Computed values

According to r²SCAN, Ba3O7Sn2 in I4/mmm has an electron effective mass of 0.39 electron masses.

At the PBE level, Al6CaKSi2 in P4/mmm shows a formation energy of -0.1 eV per atom.

At the PBE level, TaNCl2 in Imm2 shows a density of 4.44 g/cm³, an energy above competing phases of 426 meV/atom, a cohesive energy of 4.90 eV/atom and a states at Fermi level of 0.30 per eV per atom.

According to r2SCAN+D4, Br2O in Pna2_1 has a magnetic moment of 0.0 μB per atom.

According to SCAN, AlGa2InP4 in P-4m2 has a volume of 22 Å³ per atom.

According to r²SCAN, CdGeNa2O4 in Pc has a density of 4.21 g/cm³, an energy above competing phases of 0 meV/atom and a cohesive energy of 4.08 eV/atom.

According to PBEsol, w-BN (at 3 GPa) has a lowest optical phonon at the zone centre (negative if imaginary) of 468.6 cm⁻¹, a mean lattice thermal conductivity at 300 K of 749.6 W/(m K), a lattice thermal conductivity across the c axis at 300 K of 765.4 W/(m K), a lattice thermal conductivity along the c axis at 300 K of 718.1 W/(m K) and a mean lattice thermal conductivity at 300 K with a single isotope of each element of 1387 W/(m K). In the lab, BN (hexagonal, P63/mmc) at ambient pressure shows a thermal conductivity of 585 W/(m K) (in the basal plane, bulk, boron-10 isotopically enriched) and a thermal conductivity of 3 W/(m K) (along c, approximate value). In the lab, BN (zinc blende, F-43m) at ambient pressure shows a thermal conductivity of 7.4 W/(cm K), or 740 W/(m K) (300 K, highest experimentally achieved).

At the r²SCAN level, Co2O6SrY in Imm2 shows a largest atomic moment of 2.68 μB, a magnetisation of 0.00 T and a lead of parallel spins over the best other order of -49 meV per magnetic atom.

At the PBE level, φ-AgIn2 shows a volume of 24 Å³ per atom. In the lab, it shows a volume of 22.17 Å³/atom (diffraction).

At the r2SCAN+rVV10 level, AgCrTe2 in R3m shows a hole mass in the heaviest direction of 0.92 mₑ, a holes' distance to the next band at their edge of 0.00 eV, an electrons' least distance to the next band, among the states near their edge of 0.44 eV and a holes' least distance to the next band, among the states near their edge of 0.00 eV.

At the PBE level, KLi6O6Sb in R-3m shows a density of 3.42 g/cm³ and a cohesive energy of 4.13 eV/atom.

At the r²SCAN level, Al8CuPt3 in Pm-3m shows a magnetic moment of 0.0 μB per atom.

According to r²SCAN, ε-NTa in P-62m (at 6 GPa) has a resistivity times mean free path, ρλ (along c) of 38.92 10⁻¹⁶ Ω m².

At the r2SCAN+U level, CuLa2NiO6 in C2/m (remark: the magnetic order is undecided) shows a largest atomic moment of 0.90 μB, a magnetisation of 0.00 T and a size of the spin polarisation at Fermi level of 0.0 %.

At the GW (G0W0@PBE) level, cubic F2Hg (on the lattice of CdF2) shows a calculated band gap of 2.8 eV.

According to linear response in PBEsol, Hf3Nb3H in Pmm2 has an electron-phonon coupling λ of 1.24.

According to a fit to the RPA's screening (on r2SCAN's bands), BeH3Li in P-1 has an inverse range of the screening of 1.20 Å⁻¹.

According to r²SCAN, P2Pd3S8 in P-3m1 has a density of 3.36 g/cm³, an energy above competing phases of -60 meV/atom and a cohesive energy of 3.68 eV/atom.

At the PET-OMat-S (machine-learned potential) level, MgO in Fm-3m (-1% biaxial strain in the (110) plane) shows an energy relative to the unstrained cell of 2.239 meV/atom and a mean in-plane stress, positive in tension of -3.756 GPa.

According to PBEsol, Pb2SSe2Sn in I4mm has a formation energy of -0.5 eV per atom.

According to r2SCAN, a sample of ZnTe grown at 500 °C (anion share 1) with 10^17.5 P and 10^17.5 S dopant atoms per cubic centimeter has a log10 of the holes per cm³ of 18.03, an acceptor level of 0.0447 eV and a supersaturation of -0.0806 eV.

According to r²SCAN, Au3Cs in P-62m has a density of 9.41 g/cm³, an energy above competing phases of 7 meV/atom, a cohesive energy of 3.00 eV/atom and a states at Fermi level of 0.27 per eV per atom.

According to r2SCAN+rVV10, K2Te2Zn in Ibam has a density of 3.81 g/cm³, an energy above competing phases of -51 meV/atom and a cohesive energy of 2.74 eV/atom.

At the r²SCAN level, CsHg in R-3m shows a volume of 59 Å³ per atom.

At the r2SCAN+rVV10 level, Li2Nb8Pt2Rh7 in I4/mmm shows a magnetic moment of 0.0 μB per atom.

According to r2SCAN+U, AsNaNiO4 in R-3 has a calculated least direct gap of 3.79 eV.

At the PBEsol level, zinc-blende GaN in F-43m shows a lattice constant a of 4.497 Å, a density of 6.117 g/cm³, a mean distance to the nearest neighbour of 1.947 Å and a mean distance from N to its 4 nearest neighbours of 1.947 Å. When GaN (F-43m) is measured, a = 4.53 Å (zincblende) and the density is 6.095 g/cm³ (zincblende).

At the r2SCAN+U level, Cu3F14Ti2 in P-1 (remark: the magnetic order is undecided) shows a largest atomic moment of 0.75 μB and a magnetisation of 0.04 T.

At the r²SCAN level, BLaNV in P4/nmm (on the lattice of LaNiBN) shows a density of states within about 0.2 eV of the Fermi level of 0.633 states/eV per atom.

At the SevenNet-0+D3(BJ) (machine-learned potential) level, an isolated sheet of SSe3W2 in Cm (1 layer) shows a cleavage energy of 0.5 J/m².

At the r²SCAN level, LaMnNi4 in P63/mmc shows an energy above competing phases of 40 meV/atom and a states at Fermi level of 0.66 per eV per atom.

According to r²SCAN, La2BeP4 in I-42d has a density of 4.50 g/cm³, an energy above competing phases of 186 meV/atom and a cohesive energy of 4.63 eV/atom.